First-principles data

GaPSSe3 (P1, no. 1) | PET-OMAD-S (machine-learned potential) | minimum optical phonon frequency ω_min at the Γ point (imaginary modes negative) 49.28 cm^-1 | mean linear thermal expansivity at 300 K 25.90 10⁻⁶/K | Grüneisen γ(300 K) 0.932 | CP(T = 300 K) 138.54 J/(mol K) | third-law entropy at 298.15 K 207.84 J/(mol K)
Sc2O3 (scandium oxide) (R-3, no. 148) | DFT (PBEsol) | minimum optical phonon frequency ω_min at the Γ point (imaginary modes negative) 192.0 cm^-1 | mean linear thermal expansivity at 300 K 6.048 10⁻⁶/K | Grüneisen γ(300 K) 1.006 | CP(T = 300 K) 96.30 J/(mol K) | third-law entropy at 298.15 K 82.50 J/(mol K); vs measured: Sc2O3 (Ia-3): linear thermal expansion coefficient 8.1 10⁻⁶/K (single crystal), standard entropy 77 J/(mol K) (298.15 K, evaluated compilation); Sc2O3 (cubic, Ia-3): heat capacity 94 J/(mol K)
Cu2ZrP2 (copper zirconium phosphide) (P-3m1, no. 164) | DFT (r2SCAN) | minimum optical phonon frequency ω_min at the Γ point (imaginary modes negative) 107.8 cm^-1 | mean linear thermal expansivity at 300 K 11.47 10⁻⁶/K | Grüneisen γ(300 K) 1.952 | CP(T = 300 K) 115.55 J/(mol K) | third-law entropy at 298.15 K 147.55 J/(mol K)
intermetallic Al2Ir (Pmmm, no. 47) | DFT (PBEsol) | minimum optical phonon frequency ω_min at the Γ point (imaginary modes negative) 70.50 cm^-1 | mean linear thermal expansivity at 300 K 10.69 10⁻⁶/K | Grüneisen γ(300 K) 2.164 | CP(T = 300 K) 68.94 J/(mol K) | third-law entropy at 298.15 K 85.98 J/(mol K)